First-principles data

| crystal | space group | method | ZPE-induced relative change in equilibrium volume [% of volume] | 300 K volume [A^3/atom] | density at 300 K [g/cc] | static bulk modulus [GPa] | volumetric elastic modulus at 0 K [GPa] | volumetric elastic modulus at 300 K [GPa] | lab value |
|---|---|---|---|---|---|---|---|---|---|
| CoGa3 | P42/mnm | r2SCAN meta-GGA | 0.46 | 15.44 | 7.21 | 111 | 109 | 106 | volume = 15.64 Å³/atom (diffraction) |